Crystal & Symmetry & System & Theory & Remark & Result & experiment \\
\hline
ZnAlPO & Pca21 & - & r2SCAN & - & V/N 15.5 A^3/atom & - \\
orthorhombic disilicon dinitride oxide & - & interstitial titanium diffusion, q = +2, unpaired electrons: 2 & r2SCAN & this method missed its lab check & [0 0 1] migration barrier 0.90 eV & - \\
CoNi4Cu & P4/mmm & - & r2SCAN with spin–orbit coupling & - & magnetization due to electron spin 0.83 T & - \\
inverse Heusler Fe2CoAl & - & - & r2SCAN & - & bare plasma frequency ωpl 6.36 eV; root-mean-square Fermi velocity 4.80 ×10⁵ m/s; ρλ 7.73 ×10⁻¹⁶ Ω m²; spin polarization P of the electric current 71 % & - \\
ZrGeO4 (zirconium orthogermanate) & I4_1/amd & electrons & r2SCAN with spin–orbit coupling & - & maximum power factor divided by relaxation time at 300 K 9.3 ×10¹⁰ W/(m K² s); maximum power factor divided by relaxation time at 600 K 27 ×10¹⁰ W/(m K² s); maximum power factor divided by relaxation time at 900 K 43 ×10¹⁰ W/(m K² s) & - \\
NbTa2Mo & F-43m & - & r2SCAN & - & electronic DOS in a window of about ±0.2 eV centered on the Fermi energy 1.056 states/eV per atom; mean Fermi speed 6.050 10⁵ m/s; intraband plasma frequency ωp (isotropic average) 8.359 eV; direction-averaged ρλ 5.031 10⁻¹⁶ Ω m² & - \\
In2ZrH6 & P-3m1 & - & r2SCAN+rVV10 & - & volumetric mass density 5.778 g/cm³; average distance from each atom to its closest neighbor 2.057 Å; lattice parameter along the a axis 5.643 Å; lattice parameter c 3.407 Å; average distance from the H site to the atoms in its nearest-neighbour shell 2.053 Å & - \\
SrCuAg & P-6m2 & - & r2SCAN & - & distance between the nearest copper and silver atoms 2.60 Å; distance between the nearest strontium and copper atoms 3.33 Å & - \\
glassy 25.8Y2O3·47.8ZrO2·26.4HfO2 & - & - & r2SCAN+rVV10 & a learned potential made the glass & site-averaged Hf Born charge 4.85 e; site-averaged O Born charge -2.50 e; site-averaged Y Born charge 3.84 e; site-averaged Zr Born charge 4.98 e & - \\
PdP2O6 & Pmna & - & r2SCAN & - & V/N 13.6 A^3/atom & volume = 13.41 Å³/atom (diffraction) \\
SrIn2P2 & P2_1/m & - & r2SCAN+rVV10 & - & electron effective mass me* along the b direction 0.13 m₀; effective mass of electrons normal to the (100) plane 0.39 m₀; electron effective mass along the c axis 3.7 m₀ & - \\
amorphous Hf54Y24Al11Ti11 oxide & - & - & r2SCAN+rVV10 & a learned potential made the glass; this method failed its lab check; its conductivities tend to be low & kAF (T = 600 K) 1.00 W/(m K) & - \\
Y6CrBi2 & P-62m & - & r2SCAN+rVV10 & - & density of states at the Fermi energy including spin-orbit interaction 0.51 per eV per atom & - \\
Sn2Ta2O7 & Fd-3m & single point on the r2SCAN geometry & QSGW & - & calculated direct gap Eg^dir 3.38 eV & - \\
Ba3Ga3N5(100) surface & C2/c & terminated by Ba over Ba and 2 N & r2SCAN & - & surface energy 0.62 J m⁻² & - \\
ScMnAsO & P4/nmm & -0.5% (001) biaxial strain & PBEsol & - & calculated bandgap 0.00 eV & - \\
C11H17ClPd & P-1 & - & r2SCAN+rVV10 & - & energy above hull (E_hull) 97 meV/atom; atomization energy per atom 4.46 eV per atom; volumetric mass density 1.94 g/cm³ & - \\
NbVO4 & C2/m & at 300 kelvin & r2SCAN+U & - & κL 13 W/(m K); lattice thermal conductivity without isotope scattering 13 W/(m K); lattice thermal conductivity κL for 100 nm grains 8.2 W/(m K); phonon thermal diffusivity 5.5 mm²/s; CV/V 2.42 MJ/(m³ K); heat-capacity-weighted phonon–phonon linewidth in per cent of frequency 1.4 & - \\
DySb2AsSe5S & P2_1/m & - & r2SCAN+rVV10 & - & heat of formation -0.73 eV per atom & - \\
GeTe2 (germanium ditelluride) & Pbcn & +2.25% shear, axes [100] and [001] & vdW-DF3-opt2 & without LO-TO splitting & highest optical phonon frequency at Γ 152 cm⁻¹ & - \\
KSc5Se8 & C2/m & - & r2SCAN+rVV10 & - & calculated direct gap Eg^dir 1.53 eV & - \\
BaSrTi2N4 & I-4 & - & PET-OMat-S (machine-learned potential) & - & heat of formation -1.29 eV per atom & - \\
BaYSn & P4/nmm & - & r2SCAN & - & zz component of the Ba electric-field-gradient tensor in its principal axis system -1.01 ×10²¹ V/m²; EFG asymmetry parameter η at the Ba site 0.00; size of the Ba NMR quadrupolar coupling CQ 5.74 MHz; highest ν_NQR(Ba) 2.87 MHz; zz component of the Y electric-field-gradient tensor in its principal axis system 0.60 ×10²¹ V/m²; EFG asymmetry parameter η at the Y site 0.00 & - \\
Pt2CuAl & P4/mmm & electrons & r2SCAN with spin–orbit coupling & The undoped crystal's own electrons and holes change the coefficient by 10 μV/K or more up to 10²¹ per cm³ at 300 K, up to 10²¹ at 600 K and up to 10²¹ at 900 K, and the second set's often at heavier doping and lower temperature too. Those values, of which some even have their sign reversed, hang on the overlap, and on giving electrons and holes the same relaxation time & Seebeck coefficient α for a doping density of 1e+18/cm³ at 300 K 6 μV K⁻¹; Seebeck coefficient α for a doping density of 1e+19/cm³ at 300 K 6 μV K⁻¹; Seebeck coefficient α for a doping density of 1e+20/cm³ at 300 K 6 μV K⁻¹; Seebeck coefficient α for a doping density of 1e+21/cm³ at 300 K 5 μV K⁻¹ & - \\
CaIrBr6 & C2/m & - & r2SCAN+rVV10 & - & heat of formation -0.96 eV per atom & - \\
Ba3P3O10Cl & Pca2_1 & - & PBEsol & - & heat of formation -2.78 eV per atom & - \\
MnFeB2 & Imm2 & - & r2SCAN & - & wavenumber of the lowest-lying optical phonon at the Brillouin zone centre (negative if imaginary) 270.0 cm⁻¹ & - \\
L12 PtNi3 & - & Cu_Pt defect, substitution level 1/8 & BEEF-vdW & - & electronic DOS in a window of about ±0.4 eV centered on the Fermi energy 1.454 states/eV per atom; spin polarisation in the vicinity of the Fermi level -56.06 %; cell spin magnetic moment 17.71 μ_B; max. atomic spin moment ms 0.661 μ_B & - \\
MgPtZn3 & Cmcm & - & r2SCAN & - & density of states at the Fermi energy including spin-orbit interaction 0.29 per eV per atom; spin-orbit-corrected cohesive energy E_coh 2.60 eV per atom & - \\
CsTe4 & Pbcm & - & HSE06 & - & calculated bandgap 1.03 eV & - \\
Ca2Ti3O8 & C2/m & - & r2SCAN & - & average on-site harmonic force constant for calcium 140 N/m; average on-site harmonic force constant for titanium 339 N/m; average on-site harmonic force constant for oxygen 205 N/m & - \\
BaPd2Ge2 & Cmcm & - & r2SCAN & - & Ba 5d partial density of states at the Fermi level per eV per Ba atom 0.22; Pd 4d partial density of states at the Fermi level per eV per Pd atom 0.18; Ge 4s partial density of states at the Fermi level per eV per Ge atom 0.041; Ge 4p partial density of states at the Fermi level per eV per Ge atom 0.32 & - \\